DFT results

At the HSE06 hybrid DFT level, Cu4Zn2SiGeS4Te4 (space group Amm2) shows a calculated band gap of 0.6 eV. According to MN15-L, VSeBr (space group P21/m) has a calculated band gap of 0.4 eV. At the TASK level, CuCdAlTe3 (space group Cm) shows a calculated band gap of 1.6 eV. According to AK13, Sc2SiGeO7 (space group Cm) (-2.25% biaxial strain in the (001) plane, other dimensions held) has a calculated band gap of 5.3 eV. According to r2SCAN meta-GGA, lutetium disilicate (space group P21/c) has a calculated band gap of 5.5 eV. When Lu2Si2O7 (C2/m) is measured, the optical gap is 7.15 eV (10 K, exciton peak in synchrotron VUV luminescence excitation). At the HSE06 hybrid DFT level, SiSe2 (space group P21/c) shows a calculated band gap of 3.2 eV. In experiments on SiSe2 (phase not stated), the band gap is 2.4 eV. At the r2SCAN+rVV10 level, Tl2BaSn2Se4 (space group C2/m) shows a calculated band gap of 0.5 eV. At the DFT (PBEsol) level, Mn3Ge (space group Pm-3m) (+3% uniaxial strain along [001], other dimensions held) shows a calculated band gap of 0.0 eV. Experimentally, unstrained Mn3Ge (phase not stated) has a band gap of 0 eV (a metal, no gap). According to HSE06+D3(BJ), RuAu2O5 (space group I4mm) has a calculated band gap of 0.0 eV. At the r2SCAN+rVV10 level, Cs3AcPu2Se6 (space group C2/m) shows a calculated band gap of 0.9 eV. At the HSE06 hybrid DFT level, MgPaPuO6 (space group P-31c) shows a calculated band gap of 2.7 eV. According to r2SCAN meta-GGA, Mg3Ga3Sn (space group P63/m) has a calculated band gap of 0.0 eV. According to r2SCAN+rVV10, Tl2TeSe4 (space group C2/m) has a calculated band gap of 0.5 eV. According to HSE06 hybrid DFT, Ba3O(O2)2 (space group I4mm) has a calculated band gap of 3.1 eV. At the DFT-LDA level, Rb2VF4 (space group I4/mmm) shows a calculated band gap of 0.5 eV. At the HSE06 hybrid DFT level, Li2ZrO3 (space group C2/m) shows a calculated band gap of 5.8 eV. Experiment gives Li2ZrO3 (C2/c) a smallest direct gap of 5.5 eV (powder, UV-vis diffuse reflectance).